triclinic HfZr$_{2}$Si$_{3}$N$_{8}$ in P1, No. 1 by DFT (PBE) -> calculated electronic band gap 2.58 eV
dyscrasite (Ag$_{3}$Sb) in Pmm2, No. 25 by DFT-LDA (remark: without LO-TO splitting) -> highest optical phonon frequency at Γ 171 cm-1
tetragonal Cd$_{2}$TeS in P-4m2, No. 115 by Stillinger-Weber (force field) -> atomic volume 29.1 Å³/atom
SiF4 in I-43m, parts: molecules by r2SCAN+D4 -> volume in r2SCAN+D4 14.76 Å³ per atom, lattice energy in r2SCAN+D4 40.1 kJ/mol, lattice energy in r2SCAN+D4, without its dispersion term 22.7 kJ/mol [lab value: volume 15.83 Å³/atom (diffraction)]
β-quartz SiO$_{2}$ by DFT (PBE) -> calculated minimum direct band gap 5.734 eV [lab value: SiO2 (P42/mnm): optical gap 8.75 eV (single crystal, 290 K, optical absorption threshold)]
fluorite-type CoSi$_{2}$, [110] axis strained uniaxially by -1% by DFT (r2SCAN) -> electronic DOS in a window of about ±0.2 eV centered on the Fermi energy 0.320 states/eV per atom, average v$_{F}$ 7.869 10⁵ m/s, E$_{strained}$ − E$_{unstrained}$ 0.833 meV per atom, uniaxial tensile stress (negative in compression) -2.147 GPa
TiMn2Be in Fm-3m by DFT (r2SCAN) -> density 5.66 g cm⁻³, energy of cohesion 3.78 eV per atom, total DOS at the Fermi energy 0.58 per eV per atom
cassiterite (SnO$_{2}$), biaxial ε$_{∥}$ = +2.25%, (001) plane by DFT-LDA -> m$_{e}$* 0.17 mₑ [lab value: unstrained SnO2 (rutile, P42/mnm): electron mass 0.24 m_e]
tetragonal RuCuAl$_{2}$ in P4/mmm, No. 123 by DFT (r2SCAN) -> atomic volume 13.1 Å³/atom
Mo2NiCuP4 in P-3m1 by DFT (r2SCAN) -> density 6.54 g cm⁻³, energy relative to the most stable decomposition products 54 meV per atom, energy of cohesion 4.64 eV per atom, total DOS at the Fermi energy 0.47 per eV per atom
(10-10)-oriented hexagonal GaSe surface in P6$_{3}$/mmc, No. 194, 9.8 Å thick by MACE-MPA-0 (machine-learned potential) -> E$_{surf}$ 0.23 J m⁻²
cubic YPtSb in F-43m, No. 216, at a pressure of 1.5 GPa by DFT (PBEsol) -> lowest zone-center optical phonon frequency (negative if imaginary) 136.6 cm-1, lattice thermal conductivity at 300 K, averaged over x, y and z 6.044 W/m·K, average lattice thermal conductivity of the isotopically pure crystal at 300 K 6.071 W/m·K
trigonal SrZn$_{2}$P$_{2}$ in P-3m1, No. 164 by PET-OMat-S (machine-learned potential) -> formation energy from the elements -0.70 eV per atom
cubic ErZrRu$_{2}$ in Fm-3m, No. 225 by DFT (r2SCAN) -> atomic volume 17.9 Å³/atom
scheelite-type BaMoO$_{4}$ in I4$_{1}$/a, No. 88 by DFT (r2SCAN) -> atomic volume 16.8 Å³/atom [lab value: volume 16.67 Å³/atom (298 K, diffraction)]
tetragonal VWGe$_{4}$ in P4/mmm, No. 123 by MACE-MPA-0 (machine-learned potential) (remark: without LO-TO splitting) -> highest optical phonon frequency at Γ 228 cm-1
monoclinic HfGeTe$_{3}$Se in P2$_{1}$/m, No. 11 by DFT (r2SCAN) -> atomic volume 31.4 Å³/atom
orthorhombic Ca$_{3}$Au in Pnma, No. 62 by DFT (PBE) -> density 3.98 g cm⁻³, energy relative to the most stable decomposition products -1 meV per atom, energy of cohesion 2.68 eV per atom, total DOS at the Fermi energy 0.94 per eV per atom
AuCu3-type YIn$_{3}$ in Pm-3m, No. 221, spin-unpolarized by DFT (r2SCAN) -> atomic volume 24.6 Å³/atom [lab value: YIn3 (Pm-3m): volume 24.33 Å³/atom (diffraction)]
(100)-oriented orthorhombic In$_{3}$PAsSb surface in Imm2, No. 44, 8.6 Å thick by DFT-LDA -> average nearest-neighbour interatomic distance 2.583 Å, extent of the slab's atomic coordinates along the surface normal 7.152 Å, smallest interatomic separation 2.496 Å
(100)-oriented tetragonal Sr$_{2}$TiSnO$_{6}$ surface in I4/m, No. 87, 8.4 Å thick by DFT (PBEsol) -> average nearest-neighbour interatomic distance 2.036 Å, extent of the slab's atomic coordinates along the surface normal 7.785 Å, smallest interatomic separation 1.751 Å
wurtzite ZnO in P63mc, +1.5% uniaxial strain along [0001] by GW (G₀W₀@PBE) -> calculated electronic band gap 1.74 eV [lab value: unstrained ZnO (adamantine, P63mc): band gap 3.3 eV (300 K)]
Pt3Si in I4/mcm, (112) surface by DFT (r2SCAN) -> E$_{surf}$ 1.55 J m⁻²
perovskite ThTaN$_{3}$ by DFT (r2SCAN) -> density 11.42 g cm⁻³, energy relative to the most stable decomposition products 227 meV per atom, energy of cohesion 7.14 eV per atom
K2PbO3 in Cmc21 by r2SCAN+rVV10 -> magnetic moment 0.00 μB per atom
orthorhombic ThRhBi in Pnma, No. 62 by r2SCAN+rVV10 -> formation energy from the elements -0.82 eV per atom
rhombohedral CaLaNSe in R3m, No. 160 by DFT (r2SCAN) -> ε$_{inf}$ 6.61, lowest optical phonon frequency at Γ 98 cm-1, highest Γ-point phonon frequency including LO–TO splitting 453 cm-1
CsHSO₄ in P2₁, no. 4 by DFT (r2SCAN) -> calculated smallest direct gap 6.34 eV
half-Heusler LiCdP in F-43m, No. 216 by DFT (r2SCAN) -> density 4.41 g cm⁻³, energy relative to the most stable decomposition products -83 meV per atom
ZrCuSi in P63/mmc, wavelength: 633, thickness: 10 by DFT (PBEsol) -> b* (yellowness/blueness) 4, CIELAB chroma 5, solar absorptance α$_{s}$ (flat surface) 48 %, visible light transmittance of a film 10 nm thick 29 %, width of the hyperbolic energy window 0.00 eV, difference in reflectivity between polarization directions at a wavelength of 633 nm 5 points
Ta3NbRu4Sb4 in P-43m by WC (remark: doubtful: it includes the strain energy of another functional's geometry) -> formation energy referenced to the F-43m phases of TaRuSb and NbRuSb -1.087 meV per atom
orthorhombic Ca$_{3}$PbS$_{4}$ in Pmmm, No. 47 by DFT (r2SCAN) -> density 3.92 g cm⁻³, energy relative to the most stable decomposition products 18 meV per atom